Calculated properties

Compound  Symmetry  System  Theory  Remark  Magnetic moment [Bohr magnetons per atom]  experimental value
Br8 Pu1 Rb1 Sr2  P2/m  -  r²SCAN+rVV10  -  0.42  -
C1 N3 Th4  Pm-3m  -  r²SCAN  -  0.00  -
Al1 Ta1 V2  P4/mmm  -  r²SCAN  -  0.00  -
Cd1 Eu1 Ge1 Se4  Ama2  -  PBE0  in its own antiferromagnetic order  0.00  -
F6 Fr2 K1 Mn1  I4/mmm  -  r²SCAN+U  -  0.40  -
InTe2  P63/mmc  -  r²SCAN+rVV10  -  0.00  -
PtAl4Ge5  P-3m1  -  r²SCAN  -  0.00  -
Cr1 Ir1 Ti1 Zn1  F-43m  uniaxial strain ε = -3% along [001]  GGA-PBEsol  -  0.73  -
Co1 Mn2 O4 S2  Cm  uniaxial strain ε = +1.6% along [010]  rVV10  -  0.56  -
K4LiPu3O8  R-3m  -  r²SCAN  -  0.81  -
FeRuGa  P1  -  HSE06  -  1.11  -
Ba1 Co1 O6 Si1  P312  same cell size and shape as BaIrSiO6  r²SCAN  -  0.33  -
L12 Fe3Pt  -  (110) biaxial strain, ε = -1.2%  LDA  -  2.04  unstrained Fe0.75Pt0.25 (Pm-3m): saturation moment per atom 2.15 μB
Cu2 Ni1 O5 Si1  C2/m  -  r²SCAN+U  -  0.00  -
Ce1 Na3 Se6 V2  C2/m  -  r²SCAN  -  0.42  -
Ag2 Al1 Sc2  Cmmm  -  r²SCAN  -  0.10  -